According to PBE0, monoclinic potassium chlorate in P2_1/m has a volume per atom of 18.1 Å3/atom. In experiments on it, the volume is 17.05 Å³/atom (diffraction).
According to r2SCAN+rVV10, the (110) surface of Al1 Ga1 Te4 Tl2 in I-42m has a surface energy of 0.30 J/m².
According to r2SCAN+rVV10, AgCu(NH3)4(SCN)3 in C2/m has a volume per atom of 11.2 Å3/atom. In the lab, AgCu(NH3)4(SCN)3 (C2/m) shows a volume of 12.01 Å³/atom (298 K, diffraction).
At the r2SCAN+rVV10 level, the Ti (0001)/InF3 (01-12) interface, fit 2 shows a shortest interatomic distance across the interface of 1.98 Å and a dipole potential step across the interface of -1.35 eV.
According to HSE, the (100) surface of Co2 Rh1 in P4/nmm (5.2 Å film) (remark: doubtful: it includes the strain energy of another functional's geometry) has a surface energy of 2.07 J/m².
According to r2SCAN+rVV10, Ba2 Ca1 Te4 Y1 in P2/m has an elastic tensor component C11 of 71.1 GPa, an elastic tensor component C12 of 21.3 GPa, an elastic tensor component C13 of 32.3 GPa, an elastic tensor component C22 of 71.5 GPa, an elastic tensor component C23 of 32.9 GPa and an elastic tensor component C33 of 67.2 GPa.
At the r2SCAN+rVV10 level, C18H12O14Yb2 in P-1 shows an E_hull of 132 meV atom⁻¹, a crystal binding energy relative to isolated atoms of 5.52 eV atom⁻¹, a crystallographic density Dx of 2.75 g cm⁻³ and a formation enthalpy with spin-orbit coupling of -0.938 eV atom⁻¹.
According to HSE, La1 O1 Sc1 Si1 in P4/nmm has a calculated lowest direct bandgap of 0.89 eV.
At the r²SCAN level, a neutral vacancy on the Sn sublattice (V_{Sn}) (site 3 of 3) in Au1 In1 Ni1 Sn1 in P3m1 (36-atom cell, from the pure elements) (remark: doubtful) shows a ΔEf of 1.96 eV.
According to r²SCAN, Ba2 In2 N1 Sr2 in I4_1/amd has a plasma energy ħω_p of 1.85 eV, a r.m.s. Fermi speed of 2.54 ×10⁵ m/s, a figure of merit ρ0λ of 42.2 ×10⁻¹⁶ Ω m², a minimum plasma frequency of 0.66 eV, a plasma frequency along the direction where it is highest of 2.22 eV and a resistivity–mean free path product along the best axis of 29.9 ×10⁻¹⁶ Ω m².
According to r2SCAN+rVV10, Ac1 Ca2 Na1 S4 in P2/m has an E_hull of 27 meV atom⁻¹, a crystal binding energy relative to isolated atoms of 4.98 eV atom⁻¹, a crystallographic density Dx of 3.84 g cm⁻³ and a formation enthalpy with spin-orbit coupling of -2.270 eV atom⁻¹.
At the r2SCAN shifted to the HSE06 gap level, Ce1 Cs1 F5 in Immm shows a direct absorption edge (α = 1 μm⁻¹) of 5.78 eV, a calculated absorption threshold measured from the band-gap energy of 0.54 eV, a direct absorption edge (α = 10 μm⁻¹) of 5.82 eV, an α_direct at λ = 589 nm of 0.00 per μm and a theoretical maximum power conversion efficiency of a 0.5 μm thick solar cell from direct absorption of 0.0 %.
At the r²SCAN level, Al2 Ge1 Ni5 in I4/mmm shows a calculated band gap of 0.00 eV.
According to r²SCAN, Ag2 F9 Rb3 in P-3m1 has a mean Bader effective charge QB of Rb of 0.92 e, a mean Bader effective charge QB of Ag of 1.52 e and a mean Bader effective charge QB of F of -0.64 e.
According to HSE06 + SOC, electrons in Bi10Mo3O24 in C2 has a thermoelectric power at room temperature and a carrier density of 1e+18 cm⁻³ of -624 uV/K, a thermoelectric power at room temperature and a carrier density of 1e+19 cm⁻³ of -426 uV/K, a thermoelectric power at room temperature and a carrier density of 1e+20 cm⁻³ of -236 uV/K and a thermoelectric power at room temperature and a carrier density of 1e+21 cm⁻³ of -77 uV/K.
According to r2SCAN+rVV10, As1 Cs2 Na1 in P6_3/mmc has a calculated band gap of 0.69 eV.